Simulation summary

With DFT (r2SCAN), we obtain for the (211) face of iron cobalt antimonide (FeCoSb) (F-43m) a surface energy of 1.53 J/m2. Calculations on Li2BaSnTe4 (I-42m) with r²SCAN+rVV10 yield an electron density of states mass of 0.33 m_e, an effective density of conduction states at 300 K of 4.7e+18 per cm³, a distance to the next conduction band of 2.24 eV, a hole mass of 0.57 m_e, a hole density of states mass of 0.61 m_e and an effective density of valence states at 300 K of 1.2e+19 per cm³. With DFT (r2SCAN), we obtain for EuAsO2Br (P21/m) an electrons per atom (filled shells, As 4p) of 1.7, a band centre from the valence band top (filled shells, As 4p) of -6.89 eV, an electrons per atom (filled shells, O 2p) of 4.6, a band centre from the valence band top (filled shells, O 2p) of -6.22 eV, an electrons per atom (filled shells, Br 4p) of 5.4 and a band centre from the valence band top (filled shells, Br 4p) of -4.74 eV. With WC, we obtain for intermetallic Na2LiBi (P63/mmc) (remark: doubtful: it includes the strain energy of another functional's geometry) a formation energy of -0.46 eV/atom. Calculations on Ni3Pd3In2Sn4 (Imm2) with r²SCAN+rVV10 yield a volume of 18.6 Å³/atom. With r²SCAN+rVV10, we obtain for a film of hexagonal NdGa2(10-11) on rhombohedral TlSbTe2(0001) a shortest distance across of 2.54 Å and an interface dipole of 0.436 eV. With HSE06+D3, we obtain for C2H12N12O4 (C2/c) a lattice constant a of 20.38 Å, a lattice constant b of 4.304 Å, a lattice constant c of 14.96 Å, a density of 1.644 g/cm³, a mean distance to the nearest neighbour of 1.131 Å and a β of the conventional cell of 124.3 °. When it is measured, a = 20.62, b = 4.31, c = 15.051 Å (173 K, X-ray diffraction, on the paper's own axes). Calculations on the (11-2) surface of Ca2Fe7O11 (C2/m) with r²SCAN+U yield an adsorption energy of CO on a metal or metalloid ion of -0.53 eV.